DFT results

AlBAs2 (R3m) by PBE => electron effective mass m* 0.12 m_e
Bi2O2Se (I4/mmm), +1.5% isotropic strain within the (001) plane by PBEsol (remark: doubtful: the gap is so narrow that the bands may be inverted) => electron effective mass m* 0.15 m_e; vs experiment: unstrained Bi2O2Se (tetragonal anti-ThCr2Si2 type, I4/mmm): electron mass = 0.17 m_e (single crystal, in the basal plane, Shubnikov-de Haas)
YAlN2 (P3m1) by LDA => electron effective mass m* 0.26 m_e
AlBN2 (P-4m2), -2% isotropic strain within the (110) plane by PBEsol => electron effective mass m* 0.43 m_e
NaNO2 (Imm2), -1% biaxial strain in the (010) plane by GLLB-SC => electron effective mass m* 2.88 m_e
arsenopyrite (FeAsS), +2% isotropic strain within the (100) plane by LDA (remark: doubtful) => electron effective mass m* 0.93 m_e
InGaSi2Te6 (R3) by r2SCAN+rVV10 => electron effective mass m* 0.39 m_e
α-ZrNCl by r2SCAN+D4 => electron effective mass m* 0.57 m_e
tetragonal PbTiO3, P = 15 GPa by PBE (remark: doubtful) => electron effective mass m* 0.68 m_e
RbAlO2 (Fd-3m), +3% biaxial strain in the (110) plane, other dimensions held by LDA => electron effective mass m* 0.37 m_e
Tl3AsS3 (R3m) by RPBE => electron effective mass m* 0.34 m_e
NaLi2F3 (Immm) by PW91 => electron effective mass m* 0.72 m_e
ScYGaN3 (P3m1) by LDA => electron effective mass m* 0.35 m_e
stannite Cu2HgGeS4 (I-42m) by r2SCAN => electron effective mass m* 0.10 m_e
ZnSiAs2 (P-42c) by r2SCAN => electron effective mass m* 0.19 m_e
SnC7 (P-43m), keeping the GeC7 lattice by PBE => electron effective mass m* 0.46 m_e
rhombohedral NaNbO3 (R3c) by PBEsol (remark: doubtful) => electron effective mass m* 0.83 m_e
MgZnSc4S8 (F-43m) by PBEsol => electron effective mass m* 0.35 m_e
cubic diamond (C), -0.8% isotropic strain within the (001) plane by r2SCAN => electron effective mass m* 0.38 m_e; vs experiment: unstrained C (diamond, Fd-3m): electron mass = 0.386 m_e (single crystal, conductivity, time-resolved cyclotron resonance)
GaP, P = 1.5 GPa by RPBE+D3+SOC => electron effective mass m* 0.31 m_e; vs experiment: GaP (F-43m): electron mass = 0.25 m_e (n-type, cyclotron mass, B along [100], pulsed-field cyclotron resonance)
HfSnCl8 (P2), SL with (m, n) = (1, 1) by r2SCAN => electron effective mass m* 2.80 m_e
Ga2Al2Se3S3 (P1), SL with (m, n) = (2, 2) by PBE => electron effective mass m* 0.24 m_e
B4P3N (Cm) by r2SCAN+rVV10 => electron effective mass m* 0.54 m_e
rock-salt LiCl (Fm-3m) by LDA => electron effective mass m* 0.46 m_e
zinc-blende SiGe, -1.5% isotropic strain within the (001) plane by PBEsol (remark: doubtful: the gap is so narrow that the bands may be inverted) => electron effective mass m* 0.27 m_e
antifluorite Rb2Se, -0.75% isotropic strain within the (001) plane by revTPSS => electron effective mass m* 0.34 m_e
wurtzite ZnS, +2% isotropic strain within the (0001) plane by GLLB-SC => electron effective mass m* 0.20 m_e; vs experiment: unstrained ZnS (P63mc): electron mass = 0.28 m_e (experimental value quoted from Madelung's 1992 compilation)
MnCl3 (R3) by r2SCAN+rVV10 => electron effective mass m* 18.77 m_e
zinc-blende AlP by PW91 => electron effective mass m* 0.33 m_e
hawleyite (CdS), -2.25% isotropic strain within the (111) plane by GLLB-SC => electron effective mass m* 0.17 m_e; vs experiment: unstrained CdS (P63mc): electron mass = 0.2 m_e (0 K)
LiNbO3 (C2/m), +1.6% uniaxial strain along [100] by PBE (remark: doubtful) => electron effective mass m* 2.42 m_e
KLiH2Te2 (Pm) by LDA+U => electron effective mass m* 0.45 m_e